Calculated properties

When Mg3Ni in Pnma is calculated with r2SCAN meta-GGA, the E_f is -0.05 eV/atom.

We ran r2SCAN+U on MnAlZrO5 in Pbam and found that its E_f is -3.03 eV/atom.

When Ga5P2As2Sb in I-4m2 (on the lattice of In5P2As2Sb) is calculated with r2SCAN meta-GGA, the mean nearest-neighbour distance is 2.627 Å and the mean distance between the gallium site and the 4 closest atoms is 2.650 Å.

We ran r2SCAN meta-GGA on a (111)-oriented surface of Fr2CsScF6 in Fm-3m and found that its specific surface energy is 0.23 J/m2.

We ran r2SCAN meta-GGA on SrAlSiO4F in C2/c and found that its ρ_calc is 4.098 g/cm³, its mean nearest-neighbour distance is 1.785 Å, its unit-cell parameter a is 6.581 Å, its b lattice parameter is 8.700 Å, its cell parameter along the c axis is 7.000 Å and its angle β between the conventional lattice vectors a and c is 114.1 degrees.

We ran r2SCAN meta-GGA on Lu2GeO5 in C2/c and found that its stiffness matrix element C46 is 15.0 GPa.

When YNbSi in P4/nmm is calculated with PET-MAD-S 1.6 (machine-learned potential), the E_f is -0.70 eV/atom.

We ran r2SCAN with HSE06 band edges on substitutional silicon on the boron site (Si_B) in Sr3B2S6 in C2/c and found that its ZPL for capture of a valence-band hole (initial charge state 0) is 1.78 eV, its lattice relaxation energy for hole capture by the 0 charge state is 1.05 eV, its ⟨ħω⟩ (h⁺ capture, initial q = 0) is 34 meV, its lower bound on the Huang–Rhys factor S for hole capture in charge state 0 is 31.4, its classical barrier for nonradiative hole capture in charge state 0 is 0.13 eV and its photoluminescence peak energy for radiative recombination of a valence-band hole with the defect in charge state 0 is 0.73 eV.

We ran derived from AMSET without the carriers' screening of phonons (r2SCAN's bands fitted to HSE06's, with spin-orbit coupling), and from the phonons' Boltzmann equation (r2SCAN+rVV10) on BaCeAs2 in Fd-3m (temperature: 600, bands: hse06, carriers: holes, doping: 19) and found that its maximum p-type thermoelectric figure of merit at 600 K (κ_L scaled from 300 K) is 0.36.

We ran r2SCAN meta-GGA on Ba2CuTaTe5 in Pm and found that its ρ_calc is 6.25 g/cm³, its energy above the lowest-energy combination of other phases is 77 meV per atom, its atomisation energy per atom is 4.09 eV/atom and its electronic density of states at the Fermi level N(E_F) is 0.30 per eV per atom.

We ran r2SCAN meta-GGA on GeO2 in R32 and found that its in-plane (ab) hole effective mass is 4.5 m_e and its m_h* along c is 1.6 m_e.

We ran r2SCAN meta-GGA on PdPt3 in I4/mmm and found that its absorption cross section per unit volume of a small sphere in water from 400 to 700 nm is 11 μm²/μm³ and its absorption cross section per unit volume of a small sphere in water from 700 to 1350 nm is 2.1 μm²/μm³.

When Pt9SnSb2 in P2/m is calculated with r2SCAN meta-GGA, the electric field gradient V_zz at Sn is -1.17 ×10²¹ V/m², the η_Q(Sn) is 0.42, the electric field gradient V_zz at Sb is 4.38 ×10²¹ V/m², the η_Q(Sb) is 0.83, the size of the Sb NMR quadrupolar coupling C_Q is 57.5 MHz and the highest Sb NQR frequency is 15.6 MHz.

We ran r2SCAN meta-GGA on a (101)-oriented surface of LaIrGe in I4_1md (terminated by a half layer of La, with La and Ir beneath) and found that its workfunction is 2.29 eV.

When the oxygen vacancy (V_O) in SrBiO3 in C2/c (site 8f at 0.18 0.03 0.37, in equilibrium with the phases into which the crystal would decompose) is calculated with r2SCAN with HSE06 band edges (remark: further charges may be stable), the formation energy at the VBM for charge state 0 is 1.26 eV, the formation energy at the VBM for charge state -1 is 2.52 eV and the formation energy at the VBM for charge state -2 is 3.59 eV.

When K2HfSeS2 in Cmcm is calculated with r2SCAN+rVV10, the electron occupation of the 3p subshell per potassium atom is 6.0, the mean energy of the filled potassium 3p states measured from the valence band edge is -13.49 eV, the electron occupation of the 5d subshell per hafnium atom is 2.7, the electron occupation of the 4p subshell per selenium atom is 4.9, the mean energy of the filled selenium 4p states measured from the valence band edge is -1.28 eV and the electron occupation of the 3p subshell per sulfur atom is 4.9.

When Rb2BaMgF6 in P2_1/c is calculated with r2SCAN meta-GGA, the size of the Ba NMR quadrupolar coupling C_Q is 14.4 MHz, the highest Ba NQR frequency is 7.84 MHz, the electric field gradient V_zz at Mg is 0.065 ×10²¹ V/m², the η_Q(Mg) is 0.86, the size of the Mg NMR quadrupolar coupling C_Q is 0.311 MHz and the highest Mg NQR frequency is 0.084 MHz.

When Pt2ZrO6 in P-31m is calculated with r2SCAN meta-GGA, the rigidity modulus is 92.9 GPa, the Young's modulus is 245 GPa, the Poisson's ratio ν is 0.32, the ρ_calc is 9.26 g/cm³, the inverse volume compressibility is 210 GPa and the universal elastic anisotropy index is 1.1.

When a neutral hydrogen interstitial (H_i) in MoCr4Pt in F-43m (24-atom cell, from the pure elements) is calculated with PET-OMAD-S (machine-learned potential), the defect formation energy is 0.39 eV.

When MnPt2Sn4 in R-3m is calculated with r2SCAN + SOC, the Pt orbital moment for magnetization along the c axis is 0.009 μ_B and the Pt orbital moment for magnetization along the a axis is 0.013 μ_B.

We ran r2SCAN+rVV10 on BaZnGe in P63/mmc and found that its V/N is 27.2 A^3/atom. In the lab, it shows a volume of 27.68 Å³/atom (diffraction).

We ran r2SCAN+D3(BJ) on W2NbC2Si in Cm and found that its D(E) averaged from about 0.2 eV below to about 0.2 eV above E_F is 0.494 states/eV per atom.

When GdSi on Ga2AsSb(110) is calculated with r2SCAN with HSE06 band edges (remark: this method failed a lab check: a barrier's change between two contacts on one III–V crystal; this method failed a lab check: a barrier's change between two nitrides or other such compounds on Si or Ge; 4f levels left out), the E_c − E_F at the interface is 0.0496 eV and the E_F − E_v at the interface is 0.362 eV.

When Sn3P4 in R-3m is calculated with r2SCAN+rVV10, the average volume of tin atoms by Bader partitioning is 22.5 Å^3 and the average volume of phosphorus atoms by Bader partitioning is 25.0 Å^3.